Calculated properties

HSE06 predicts that RbTe (space group Pmma) has a computed E_gap of 1.42 eV.
Experiment gives Tl3PS4 (Pnma) a band gap of 2.0 eV (from S K emission and absorption edges, error 0.2 eV, X-ray emission and absorption). HSE06 with spin-orbit coupling gives thallium tetrathiophosphate (space group I-43m, no. 217) a computed E_gap of 1.76 eV.
Measurements on LiNbO3 (R3c) find an optical gap of 3.83 eV (optical absorption). HSE06@PBE gives ferroelectric lithium metaniobate a computed E_gap of 5.45 eV.
HSE06 gives Na4Be2O(BO3)2 (space group C2, no. 5) a computed E_gap of 5.52 eV.
PBE gives the (11-20) surface of Na6SbBi (space group P-6m2) (5.4 Å film) a computed E_gap of 0.41 eV.
r2SCAN predicts that CaBe3O4 (space group P-62c, no. 190) has a computed E_gap of 4.44 eV.
r2SCAN predicts that Sc2ZrNbN4 (space group P4/mmm, no. 123) has a computed E_gap of 0.00 eV.
HSE06+D3(BJ) predicts that ordered Zn0.5Hg0.5Se (space group P3m1, no. 156) (with the lattice vectors of CdHgSe2) has a computed E_gap of 0.52 eV.
HSE06 predicts that CrS (space group P63/mmc) has a computed E_gap of 0.00 eV.
r2SCAN predicts that scheelite-type rubidium perrhenate has a computed E_gap of 4.74 eV.
HSE06 predicts that PdTeS (space group Pca21, no. 29) has a computed E_gap of 1.22 eV.
r2SCAN predicts that SrPd3Tl2 (space group P6mm, no. 183) has a computed E_gap of 0.00 eV.